When B2CaNi7Sr2 [R-3m, rhombohedral] is calculated with r2SCAN meta-GGA, the volume is 14.0 Å3/atom.
When a H-site vacancy (V_H) in Ba(ClO3)2·H2O [C2/c, monoclinic] is calculated with r2SCAN with HSE06 band edges, the ZPL of the conduction-band-to-defect transition (initial charge state 0) is 4.09 eV, the lattice reorganization energy λ (e⁻ capture, initial q = 0) is 1.51 eV, the average vibrational quantum for electron capture by a centre of charge 0 is 82 meV, the classical NMP barrier (e⁻ capture, initial charge state 0) is 1.10 eV, the peak emission energy Eem for electron capture at charge 0 (if radiative) is 2.58 eV and the emission FWHM at 300 K for electron capture in charge state 0 is 0.87 eV.
Experimentally, bulk Cd0.2Hg0.8Te (alloy, F-43m) has a band gap of 0.15 eV (295 K, standard empirical value). When the ordered Cd0.2Hg0.8Te(100) surface [I-4m2, tetragonal] (9.2 Å thin film) is calculated with DFT-LDA, the computed min. direct gap is 0.792 eV.
We ran r2SCAN meta-GGA on Sr7In3O2 [Cmmm] and found that its saturation magnetization is 0.010 T and its spin polarization of the density of states at the Fermi level is -12 %.
When KO7Si2U [P4/mbm, tetragonal] is calculated with r2SCAN+U, the bulk modulus is 112 GPa.
We ran PET-OMAD-S (machine-learned potential) on AlIn3P2Sb2 [Amm2, orthorhombic] (under uniaxial strain of -2% in the [100] direction) and found that its volume is 28.1 Å3/atom.
When the (101) surface of Ba3Lu2O7 [I4/mmm] (ending in half a plane of Ba over O) is calculated with r2SCAN meta-GGA, the electron work function is 3.74 eV.
When HfTaGe [P4/nmm] is calculated with PET-OMat-S (machine-learned potential), the bulk modulus is 156 GPa.
When HfInS [P4/nmm, tetragonal] is calculated with r2SCAN meta-GGA, the near-Fermi-level density of states (DOS, window half-width ≈ 0.2 eV) is 0.349 states/eV per atom, the direction-averaged Drude plasma frequency is 4.673 eV, the unscreened plasma energy in the basal plane is 5.554 eV, the bare c-axis plasma frequency ωp,c is 1.953 eV, the direction-averaged ρλ is 17.46 10⁻¹⁶ Ω m² and the ρλ perpendicular to the c-axis is 13.22 10⁻¹⁶ Ω m².
We ran r2SCAN and HSE06 on ClEuO3Se [Pnma, orthorhombic] and found that its frequency of the highest polar LO mode is 891 cm⁻¹.
We ran r2SCAN + SOC on holes in monoclinic perovskite BiO3Sc and found that its S at carrier concentration 1e+18 cm⁻³ and T = 600 K is 803 uV/K, its S at carrier concentration 1e+19 cm⁻³ and T = 600 K is 605 uV/K, its S at carrier concentration 1e+20 cm⁻³ and T = 600 K is 407 uV/K and its S at carrier concentration 1e+21 cm⁻³ and T = 600 K is 216 uV/K.
When Nb4O6Rb [P4/mmm, tetragonal] is calculated with r2SCAN meta-GGA, the nearest-neighbour Nb–O distance is 2.01 Å and the nearest-neighbour Rb–O distance is 2.93 Å.